Calculated properties

## BaMn(SO4)2 (P321)
r²SCAN+U results
elastic constant C11: 58.0 GPa
elastic constant C12: -1.6 GPa
elastic constant C13: 30.7 GPa
elastic constant C33: 84.6 GPa
elastic constant C44: 31.3 GPa
elastic constant C14: 6.3 GPa

## AcMgHgH (P4/nmm)
DFT (r2SCAN) results
density of states at the Fermi energy including spin-orbit interaction: 0.47 per eV per atom

## K2Na4Co2O5 (P42/mnm)
r²SCAN+U results
theoretical smallest direct gap: 2.36 eV

## NiCuAl2 (Fm-3m), (110) surface, 6.2 Å film
DFT-LDA results
remark: doubtful
DOS within ~0.2 eV of EF: 0.435 states/eV per atom

## Cs6Au5H (C2/m)
DFT (r2SCAN) results
E_above_hull: 64 meV/atom
crystal binding energy relative to isolated atoms: 2.25 eV atom⁻¹
calculated density: 5.41 g/cc
formation energy with SOC: -0.232 eV atom⁻¹

## VCrInC (P-3m1)
DFT (r2SCAN) results
average QTAIM atomic volume of V: 10.2 Å3
average QTAIM atomic volume of Cr: 10.4 Å3
average QTAIM atomic volume of In: 22.2 Å3
average QTAIM atomic volume of C: 11.2 Å3

## KSnO(PO4) (Pna21), O vacancy, 4a position with (x, y, z) = (0.24, 0.54, 0.68)
DD-RSH-CAM results
(2+/0) charge transition level above the VBM: 4.13 eV
(2+/0) charge transition level below the CBM: 3.67 eV
(0/−) charge transition level above the VBM: 6.38 eV
(0/−) charge transition level below the CBM: 1.42 eV
(−/2−) charge transition level above the VBM: 6.54 eV
(−/2−) charge transition level below the CBM: 1.26 eV

## Pb3Si2C3 (Fmm2)
DFT-LDA results
lowest optical phonon frequency at Γ (imaginary shown as negative): -164.2 cm⁻¹

## Hg2Ga2I7 (P1)
r²SCAN+rVV10 results
Hg-5d N(EF) per eV per Hg atom: 0.009
Ga-4s N(EF) per eV per Ga atom: 0.030
Ga-4p N(EF) per eV per Ga atom: 0.027
I-5p N(EF) per eV per I atom: 0.10

## Sc2W4Zn3C3 (C2/c)
DFT (r2SCAN) results
formation energy: -0.29 eV atom⁻¹

## Y3GaS6 (Cmc21)
DFT (r2SCAN) results
atomic volume: 22.9 Å³ per atom

## Ba4O3 (R-3m)
r²SCAN+rVV10 results
magnetization M: 0.00 Bohr magnetons per atom

## NaSr4SiS4 (P-42m)
DFT (r2SCAN) results
calculated density: 3.25 g/cc
energy above the lowest-energy combination of other phases: 42 meV/atom
crystal binding energy relative to isolated atoms: 4.42 eV atom⁻¹

## TlICl (I4/mmm)
r²SCAN+rVV10 results
mn* parallel to the (001) plane: 2.7 m_e
electron effective mass along the c axis: 0.28 m_e

## Ba2Pd2Al (R-3m)
r²SCAN+rVV10 results
atomic volume: 31.9 Å³ per atom

## BiCu2O4 (Fddd)
DFT (r2SCAN) results
E_above_hull: 107 meV/atom
crystal binding energy relative to isolated atoms: 3.89 eV atom⁻¹
calculated density: 7.61 g/cc
formation energy with SOC: -0.760 eV atom⁻¹

## ScFe2Ge2 (Pbcm)
DFT (r2SCAN) results
E_above_hull: 42 meV/atom
crystal binding energy relative to isolated atoms: 4.59 eV atom⁻¹
calculated density: 6.92 g/cc

## Ga8Ti8O27S (P1)
hybrid DFT (HSE06) results
theoretical band gap: 3.91 eV

## C6H4CsNO3 (P21/c), Cl on O's site, site 4e at 0.14 0.49 0.16
r²SCAN+rVV10 with HSE06 band edges results
remark: further charges may be stable
number of unpaired electrons (q = +1): 0.00
number of unpaired electrons (q = 0): 1

## ordered ZnGeAs1.5P0.5 (C2)
r²SCAN + spin-orbit coupling results
remark: The undoped crystal's own electrons and holes change the coefficient by 10 μV/K or more up to 10¹⁸ per cm³ at 900 K, and the second set's often at heavier doping and lower temperature too. Those values hang on the gap, and on giving electrons and holes the same relaxation time. r2SCAN usually makes a gap too narrow. HSE06 gives these bands a gap of 1.30 eV
relaxation-time-normalized electrical conductivity of the undoped crystal along its most conductive axis at 600 K: 0.00079 ×10¹⁸ per Ω m s
relaxation-time-normalized electrical conductivity of the undoped crystal along its most conductive axis at 900 K: 0.031 ×10¹⁸ per Ω m s
relaxation-time-normalized conductivity at 600 K (undoped, second-highest principal value): 0.00074 ×10¹⁸ per Ω m s
relaxation-time-normalized conductivity at 900 K (undoped, second-highest principal value): 0.030 ×10¹⁸ per Ω m s
undoped electrical conductivity normalised by relaxation time τ (third principal axis, 600 K): 0.00074 ×10¹⁸ per Ω m s
undoped electrical conductivity normalised by relaxation time τ (third principal axis, 900 K): 0.030 ×10¹⁸ per Ω m s

## Y6As5S (C2/m)
DFT (r2SCAN) results
formation energy: -1.93 eV atom⁻¹

## Sm(NH2SO3)3·2H2O (P-1)
hybrid DFT (HSE06) results
remark: 4f levels left out
theoretical smallest direct gap: 7.60 eV

## Ca2RhIr4B4 (Fmmm)
DFT (r2SCAN) results
Vzz(B): 0.89 ×10²¹ V/m²
ηQ(B): 0.48
size of the B NMR quadrupolar coupling CQ: 0.878 MHz
frequency of the uppermost B NQR line: 0.456 MHz

## C16H6O8Pb2 (C2/m), O vacancy, Wyckoff 8j, x = 0.12, y = 0.13, z = 0.33, at equilibrium with the decomposition phases
r²SCAN+rVV10 with HSE06 band edges results
defect formation energy at the valence band maximum (q = +2): 0.50 eV
defect formation energy at the valence band maximum (q = +1): 1.00 eV
defect formation energy at the valence band maximum (q = 0): 2.21 eV
defect formation energy at the valence band maximum (q = -1): 4.97 eV

## CuGa4AlTe8 (P-42m)
DFT (PBEsol) results
theoretical band gap: 0.15 eV

## BiMoN3 (Cmcm), (001) biaxial strain, ε = -3%
hybrid DFT (HSE06) results
distance from molybdenum to the furthest atom in its first coordination sphere: 1.916 Å
out-of-plane strain normal to (001): 1.538 %

## Hg2P2Se6 (C2/m)
r²SCAN+rVV10 results
atomic volume: 27.1 Å³ per atom
measured: Hg2P2Se6 (C2/c): volume 25.06 Å³/atom (diffraction)

## iron monoboride (FeB) (Cmcm), ε_[010] = +1%, uniaxial
TPSS results
DOS within ~0.2 eV of EF: 0.696 states/eV per atom
avg. Fermi velocity vF: 3.064 10⁵ m/s
degree of spin polarisation around EF: -44.03 %
largest single-site spin moment (m_max): 1.529 μB
measured: unstrained FeB (Pnma): ordered moment 1.1 μB (for Fe, 4 K, magnetisation)

## K3GdBr6 (C2)
r²SCAN+rVV10 shifted to the HSE06 gap results
direct-transition absorption onset at α = 1 × 10⁴ cm⁻¹: 5.66 eV
theoretical E_onset − Eg: 0.11 eV
direct-transition absorption onset at α = 10 × 10⁴ cm⁻¹: 6.88 eV
direct optical absorption coefficient α at λ = 589 nm: 0.00 per μm
ideal PCE at 0.5 μm absorber thickness (direct transitions only): 0.0 %

## BaSr5S6 (C2/m), electron carriers
r²SCAN + spin-orbit coupling results
peak τ-scaled power factor σS²/τ at 300 K: 10 ×10¹⁰ W/(m K² s)
peak τ-scaled power factor σS²/τ at 600 K: 28 ×10¹⁰ W/(m K² s)
peak τ-scaled power factor σS²/τ at 900 K: 48 ×10¹⁰ W/(m K² s)

## Ag2P2O7 (C2/m)
hybrid DFT (HSE06) results
largest magnitude of the magnetisation integrated over one Ag-centred atomic sphere: 0.55 μB

## Rb2Cr2US6 (C2/m)
r²SCAN+rVV10 results
elastic constant C44: 16.4 GPa
elastic constant C55: 18.0 GPa
elastic constant C66: 29.9 GPa
elastic constant C15: -6.4 GPa
elastic constant C25: 10.8 GPa
elastic constant C35: 0.9 GPa